With DFT (r2SCAN), we obtain for Na4AgAuAs2 (C2/m) a me* at 2° from the ab-plane normal of 0.11 m₀, an electron effective mass along [010] of 0.55 m₀ and an effective electron mass at 2° to the a direction of 0.97 m₀.

Calculations on LiCu3MnS4 (P-43m) with r2SCAN + SOC yield a Cu orbital magnetic moment (spin quantization axis along a) of 0.019 μ_B, a Mn orbital magnetic moment (spin quantization axis along a) of -0.019 μ_B and a S orbital magnetic moment (spin quantization axis along a) of -0.003 μ_B.

With DFT (r2SCAN), we obtain for Cu3Au8Zn2 (Cmmm) an unscreened free-electron (Drude) plasma energy of 6.50 eV, a smallest principal value of unscreened ħω_p of 6.35 eV, a LSPR quality factor −ε′/ε″ (λ = 633 nm) of 1.8, a solar absorptance of an opaque sample of 23 %, a daylight transmittance of a 10 nm film of 39 % and a hyperbolic bandwidth of 0.00 eV.

With hybrid DFT (HSE06), we obtain for a N substitutional on S (N_S) in ordered CdTe0.75S0.25 (Pmm2) an E(1−/0) - E_VBM of 0.04 eV and an E_CBM - E(1−/0) of 1.31 eV.

With r2SCANh, we obtain for BaSrMgTeO6 (F-43m) a theoretical minimum vertical gap between the valence and conduction bands of 4.20 eV, a theoretical band gap with SOC of 4.20 eV, a calculated density of 6.10 g cm⁻³ and a signed distance to the hull of all other phases (positive above) of 10 meV/atom.

Calculations on the (11-20) surface plane of Hf2Ti2C3N (R-3m) (7.9 Å thick) with DFT (PBEsol) yield a WF of 3.71 eV.

Calculations on LaIr3Si2 (P6/mmm) with DFT (r2SCAN) yield an enthalpy of formation of -1.01 eV per atom.

With DFT (PBEsol), we obtain for MgZr8 (P6/mmm) a V/N of 21.9 A^3/atom.

With DFT (r2SCAN), we obtain for Gd2W2O9 (P-1) a largest on-site spin moment (sphere-integrated) of 6.91 μ_B.

Calculations on ordered Mg0.5Cd0.5S (C2/m) with DFT (r2SCAN) yield a shear modulus of elasticity of 19.9 GPa, a Young's modulus of elasticity of 54.1 GPa, a lateral contraction ratio ν of 0.36, a calculated density of 3.67 g cm⁻³, a bulk modulus of elasticity of 62.7 GPa and an A^U of 1.2.

Calculations on Zn2SnSiO6 (R3) (+3.6% biaxial strain in the (11-20) plane) with N12-SX yield a theoretical smallest direct gap of 3.628 eV.

With hybrid DFT (HSE06), we obtain for a random mixed crystal of GaSb0.622As0.378 (F-43m) a theoretical band gap with SOC of 0.66 eV and a theoretical band gap bowing parameter of 1.13 eV.

With DFT (r2SCAN), we obtain for KCd2Zn2P3 (R-3m) a DOS at the Fermi level of 0.015 per eV per atom.

Calculations on C (Fd-3m) with DFT (PBEsol) yield a V/N of 5.6 A^3/atom. In the lab, it shows a volume of 5.67 Å³/atom (323 K, diffraction).

With DFT (r2SCAN), we obtain for SrMgCu2 (R-3m) a V/N of 22.9 A^3/atom.

Calculations on Ag2NpBr5 (P1) with r2SCAN+rVV10 yield a theoretical band gap Eg of 1.73 eV.